Simulation summary

Rb2KAu3Bi2 (R-3m)
functional: r2SCAN
relative permittivity εr (electronic contribution, averaged over directions): 9.243
n_avg (long-wavelength limit, mean over directions): 3.040

ZnCd3In2P2N8 (No. 1)
functional: r2SCAN+D4
remark: doubtful
relative permittivity εr (electronic contribution, averaged over directions): 5.865
n_avg (long-wavelength limit, mean over directions): 2.422

rocksalt KBr
functional: AM05
relative permittivity εr (electronic contribution, averaged over directions): 2.505
n_avg (long-wavelength limit, mean over directions): 1.583
extraordinary minus ordinary refractive index: 0.000
experimental value: electronic permittivity 2.33 (rock-salt, square of optical refractive index), refractive index 1.56 (at 587.6 nm, 295 K)

BaAcO2Br (No. 107)
functional: r2SCAN
relative permittivity εr (electronic contribution, averaged over directions): 3.660
n_avg (long-wavelength limit, mean over directions): 1.913
extraordinary minus ordinary refractive index: -0.104

CsNaGe2H6 (No. 6)
functional: r2SCAN+D3(BJ)
relative permittivity εr (electronic contribution, averaged over directions): 3.106
n_avg (long-wavelength limit, mean over directions): 1.762

Zn4InGaO7 (P63/mmc), +1% uniaxial strain along [1-100]
functional: PBEsol
remark: doubtful
relative permittivity εr (electronic contribution, averaged over directions): 4.811
n_avg (long-wavelength limit, mean over directions): 2.193

NaLiCa2SbP (No. 6)
functional: PBEsol
remark: doubtful
relative permittivity εr (electronic contribution, averaged over directions): 6.758
n_avg (long-wavelength limit, mean over directions): 2.600

geikielite (MgTiO3), (11-20) plane strained biaxially by +2%
functional: r2SCAN+D3(BJ)-ATM
relative permittivity εr (electronic contribution, averaged over directions): 4.363
n_avg (long-wavelength limit, mean over directions): 2.089
experimental value: unstrained MgTiO3 (geikielite (hexagonal), R-3): refractive index 2.19 (mean index)

Mg3HfTi2N6 (No. 12)
functional: PBEsol
remark: doubtful
relative permittivity εr (electronic contribution, averaged over directions): 10.57
n_avg (long-wavelength limit, mean over directions): 3.252

SrSnTe2 (No. 166)
functional: PBEsol
remark: doubtful
relative permittivity εr (electronic contribution, averaged over directions): 11.69
n_avg (long-wavelength limit, mean over directions): 3.420

SrCa3SiGeO8 (No. 5)
functional: PBEsol
relative permittivity εr (electronic contribution, averaged over directions): 3.258
n_avg (long-wavelength limit, mean over directions): 1.805

CdZn3STe3 (Amm2)
functional: PBEsol
remark: doubtful
relative permittivity εr (electronic contribution, averaged over directions): 8.719
n_avg (long-wavelength limit, mean over directions): 2.953